Crystal & Space group & Case & Functional & Remark & Result & experiment \\
\hline
Y$_{3}$BBi & Cmmm & - & r2SCAN+rVV10 & - & energy above hull 101 meV/atom; cohesive energy 4.95 eV/atom; states at Fermi level 0.42 per eV per atom; unenhanced Sommerfeld coefficient 4.95 mJ/(mol K²); density 6.28 g/cm³; formation energy with spin-orbit coupling -0.551 eV/atom & - \\
Pt$_{4}$SeS$_{3}$ & I$\bar{4}$2m & - & r²SCAN & - & mean linear thermal expansion coefficient at 300 K 3.973 10⁻⁶/K; mean Grüneisen parameter at 300 K 0.807; heat capacity at constant pressure at 300 K 177.36 J/(mol K); entropy at 298.15 K 238.24 J/(mol K) & - \\
Fe$_{4}$GaAlN$_{2}$ & P$\bar{6}$m2 & - & PBEsol+DMFT & - & electronic heat capacity coefficient γ 27.104 mJ/(mol K²) & - \\
FeRh2Ir5 & I4/mmm & - & r²SCAN & - & energy above hull 22 meV/atom; cohesive energy 6.45 eV/atom; states at Fermi level 0.87 per eV per atom; unenhanced Sommerfeld coefficient 16.48 mJ/(mol K²); density 18.31 g/cm³; formation energy with spin-orbit coupling -0.064 eV/atom & - \\
YInSn & P3m1 & - & r²SCAN & - & energy above hull 138 meV/atom; cohesive energy 3.76 eV/atom; states at Fermi level 0.09 per eV per atom; unenhanced Sommerfeld coefficient 0.63 mJ/(mol K²); density 6.51 g/cm³; formation energy with spin-orbit coupling -0.504 eV/atom & - \\
Hf$_{6}$InSn & P4/mmm & - & r²SCAN & - & energy above hull 15 meV/atom; cohesive energy 5.70 eV/atom; states at Fermi level 0.69 per eV per atom; unenhanced Sommerfeld coefficient 13.04 mJ/(mol K²); density 12.58 g/cm³; formation energy with spin-orbit coupling -0.221 eV/atom & - \\
NbMnRuSi & F$\bar{4}$3m & - & r²SCAN & - & energy above hull 129 meV/atom; cohesive energy 5.59 eV/atom; states at Fermi level 0.06 per eV per atom; unenhanced Sommerfeld coefficient 0.52 mJ/(mol K²); density 8.65 g/cm³ & - \\
Sr$_{2}$Pd$_{2}$Cu$_{15}$ & R$\bar{3}$m & - & r²SCAN & - & energy above hull 44 meV/atom; cohesive energy 3.78 eV/atom; states at Fermi level 0.31 per eV per atom; unenhanced Sommerfeld coefficient 14.1 mJ/(mol K²); density 8.17 g/cm³ & - \\
Hf$_{2}$TiNi$_{3}$PdAs$_{4}$ & Pm & - & r²SCAN & - & energy above hull 9 meV/atom; cohesive energy 5.06 eV/atom; states at Fermi level 0.11 per eV per atom; unenhanced Sommerfeld coefficient 3.0 mJ/(mol K²); density 9.36 g/cm³; formation energy with spin-orbit coupling -0.792 eV/atom & - \\
CaMnB4 & Pbam & - & r2SCAN, harmonic, at constant volume & - & harmonic heat capacity at 298 K by r2SCAN 94.8 J/(mol K) & - \\
LaZnGe & P$\bar{6}$m2 & - & r²SCAN & - & energy above hull 12 meV/atom; cohesive energy 3.88 eV/atom; states at Fermi level 0.56 per eV per atom; unenhanced Sommerfeld coefficient 3.93 mJ/(mol K²); density 6.60 g/cm³ & - \\
La$_{4}$CuTe$_{3}$ & Cmmm & - & r2SCAN+rVV10 & - & energy above hull 53 meV/atom; cohesive energy 4.94 eV/atom; states at Fermi level 0.63 per eV per atom; unenhanced Sommerfeld coefficient 11.92 mJ/(mol K²); density 6.41 g/cm³; formation energy with spin-orbit coupling -1.362 eV/atom & - \\
Sr$_{3}$RhCu$_{3}$ & C2/m & - & r²SCAN & - & energy above hull 69 meV/atom; cohesive energy 3.30 eV/atom; states at Fermi level 0.39 per eV per atom; unenhanced Sommerfeld coefficient 6.44 mJ/(mol K²); density 5.28 g/cm³ & - \\
MnAu6Ge & I4/mmm & - & r²SCAN & - & energy above hull 87 meV/atom; cohesive energy 3.49 eV/atom; states at Fermi level 0.30 per eV per atom; unenhanced Sommerfeld coefficient 5.60 mJ/(mol K²); density 15.51 g/cm³; formation energy with spin-orbit coupling -0.038 eV/atom & - \\
TbCuGe & P6$_{3}$mc & temperature: 1680, phases: both & r²SCAN & - & change of enthalpy from crystal to melt at 1680 K, by ab initio dynamics 104.4 kJ/mol; change of volume from crystal to melt at 1680 K, by ab initio dynamics 6.7 %; density of the melt at 1680 K, by ab initio dynamics 7.49 g/cm³; mean diffusion coefficient of the melt's atoms at 1680 K, by ab initio dynamics 2.1 10⁻⁵ cm²/s; density of states at the Fermi level of the melt at 1680 K, by ab initio dynamics 0.50 per eV and atom; volume of the crystal at 1680 K, by ab initio dynamics 20.45 Å³ per atom & - \\
glassy SiO$_{2}$-B$_{2}$O$_{3}$-La$_{2}$O$_{3}$ (molar ratio 78:15.9:6.1) & - & - & r2SCAN+rVV10 & a learned potential made the glass & vibrational entropy at 300 K 1.83 k_B per atom; zero-point energy 106 meV/atom & - \\
Sc$_{3}$HfAl$_{8}$ & P3m1 & - & r²SCAN & - & energy above hull 12 meV/atom; cohesive energy 4.45 eV/atom; states at Fermi level 0.47 per eV per atom; unenhanced Sommerfeld coefficient 13.2 mJ/(mol K²); density 4.14 g/cm³; formation energy with spin-orbit coupling -0.514 eV/atom & - \\
LaCuGa & Pnma & - & r²SCAN & - & energy above hull 9 meV/atom; cohesive energy 4.05 eV/atom; states at Fermi level 0.58 per eV per atom; unenhanced Sommerfeld coefficient 4.14 mJ/(mol K²); density 7.22 g/cm³ & - \\
ScZrV$_{2}$O$_{6}$ & P1 & - & r2SCAN+U & - & vibrational entropy (50 K) 5 J/(mol K); vibrational entropy (100 K) 29 J/(mol K); vibrational entropy (200 K) 100 J/(mol K); vibrational entropy (298 K) 168 J/(mol K); vibrational entropy (600 K) 318 J/(mol K); vibrational entropy (1000 K) 440 J/(mol K) & - \\
Sr$_{5}$Sb$_{3}$ & P6$_{3}$/mcm & - & r2SCAN+rVV10 & - & energy above hull 0.0 meV/atom; cohesive energy 3.49 eV/atom; states at Fermi level 0.04 per eV per atom; unenhanced Sommerfeld coefficient 0.72 mJ/(mol K²); density 4.60 g/cm³; formation energy with spin-orbit coupling -1.224 eV/atom & - \\
LaMg$_{2}$N$_{2}$ & P$\bar{3}$m1 & - & r²SCAN & - & energy above hull 149 meV/atom; cohesive energy 4.31 eV/atom; states at Fermi level 0.26 per eV per atom; unenhanced Sommerfeld coefficient 3.05 mJ/(mol K²); density 5.02 g/cm³ & - \\
La$_{6}$NSe$_{3}$S$_{2}$ & C2/m & - & r2SCAN+rVV10 & - & energy above hull 24 meV/atom; cohesive energy 5.91 eV/atom; states at Fermi level 0.41 per eV per atom; unenhanced Sommerfeld coefficient 11.6 mJ/(mol K²); density 6.25 g/cm³ & - \\
Heusler LaCu$_{2}$In & - & - & r²SCAN & - & volume at 300 K 20.53 Å³/atom; density at 300 K 7.70 g/cm³; static bulk modulus 78 GPa; bulk modulus at 0 K 77 GPa; bulk modulus at 300 K 72 GPa; heat capacity at constant pressure at 300 K 104.0 J/(mol K) & volume 20.14 Å³/atom (diffraction) \\
Sr2Pd4PtBi3 & P-4m2 & - & r²SCAN & - & energy above hull 78 meV/atom; cohesive energy 3.81 eV/atom; states at Fermi level 0.54 per eV per atom; unenhanced Sommerfeld coefficient 12.6 mJ/(mol K²); density 9.92 g/cm³; formation energy with spin-orbit coupling -0.509 eV/atom & - \\